Simulation summary

GeSbSr₂Te₅ [Cmc2₁]
functional: r2SCAN+rVV10
shortest Ge–Te distance: 2.63 Å
shortest Sb–Te distance: 2.89 Å
shortest Sr–Te distance: 3.36 Å

Bi₃O₇Sb [C222₁]
functional: HSE06 hybrid DFT
computed energy gap: 3.09 eV
lab value: Bi3O7Sb (P-1): band gap 2.71 eV (powder, UV-vis diffuse reflectance)

niobium dioxide (100) (I4₁/a) on a Ba₂ZrO₄(110) (I4/mmm) substrate
functional: r2SCAN+rVV10 with HSE06 band edges
barrier height for holes going from NbO₂ to Ba₂ZrO₄: 2.00 eV
barrier height for electrons going from Ba₂ZrO₄ to NbO₂: -1.10 eV

GePtS [Pca2₁]
functional: r2SCAN meta-GGA
elastic tensor component C11: 301 GPa
elastic tensor component C12: 72.6 GPa
elastic tensor component C13: 71.2 GPa
elastic tensor component C22: 300 GPa
elastic tensor component C23: 66.9 GPa
elastic tensor component C33: 307 GPa